DFT results

Within r2SCAN+rVV10, monoclinic C12H18O4 (space group No. 9) is found to have an elastic stiffness constant C11 of 24.1 GPa, an elastic stiffness constant C12 of 8.0 GPa, an elastic stiffness constant C13 of 7.4 GPa, an elastic stiffness constant C22 of 19.0 GPa, an elastic stiffness constant C23 of 8.6 GPa and an elastic stiffness constant C33 of 22.6 GPa. Within r2SCAN + spin-orbit coupling, hole carriers in tetragonal Mg2Zn3SeS4 (space group No. 119) is found to have a maximum PF/τ at 300 K of 20 ×10¹⁰ W/(m K² s), a maximum PF/τ at 600 K of 46 ×10¹⁰ W/(m K² s) and a maximum PF/τ at 900 K of 65 ×10¹⁰ W/(m K² s). Within r2SCAN, tetragonal ordered Ni3Sn0.5Si0.5 (space group No. 123) is found to have an elastic stiffness constant C11 of 298 GPa, an elastic stiffness constant C12 of 160 GPa, an elastic stiffness constant C13 of 166 GPa, an elastic stiffness constant C33 of 294 GPa, an elastic stiffness constant C44 of 119 GPa and an elastic stiffness constant C66 of 121 GPa. orthorhombic scandium silver silicide ScAgSi (space group No. 62) was studied in r2SCAN, where its ρ × λ (worst axis) equals 239 ×10⁻¹⁶ Ω m². cubic Ti-Fe-Ru-Sn compound TiFeRuSn (space group No. 216) was studied in r2SCAN, where its ΔE_hull equals 83 meV per atom, its atomization energy per atom equals 5.06 eV per atom, its theoretical density equals 9.20 g/cm3 and its DFT+SOC formation energy equals -0.335 eV per atom. triclinic sodium lead aluminum fluoride NaPb2AlF8 (space group No. 2) was studied in r2SCAN, where its splitting of the top two valence bands equals 0.51 eV. orthorhombic distrontium silicide (space group No. 62) was studied in r2SCAN+rVV10, where its formation energy per atom equals -0.48 eV per atom. In experiments on Sr2Si (Pnma), the formation enthalpy is -119.1 kJ/mol (powder, 298 K, Knudsen effusion mass spectrometry and weight loss). PdAu2F8 (space group P21/c) was studied in r2SCAN, where its calculated V(∂E_g^dir/∂V) equals 0.81 eV, its logarithmic volume derivative of the magnetic moment equals -0.04 and its inverse volume compressibility equals 23.6 GPa. Rb2AgVS4 (space group Fddd) was studied in r2SCAN+rVV10, where its ΔE_hull equals 0.0 meV per atom, its atomization energy per atom equals 3.88 eV per atom and its theoretical density equals 3.46 g/cm3. Within r2SCAN, tetragonal Co-Ni compound Co5Ni3 (space group No. 119) is found to have a compression modulus of 221 GPa. the triclinic Zn2Sn3Sb2O13 (001) surface (space group No. 2) was studied in r2SCAN, where its γ_surf equals 1.19 J m-2. Within HSE06, Ca2TaO4 (space group I4/mmm) (on the lattice of Sr2TaO4) is found to have a density of electronic states g(E) within roughly 0.2 eV on either side of the Fermi level of 0.325 states/eV per atom.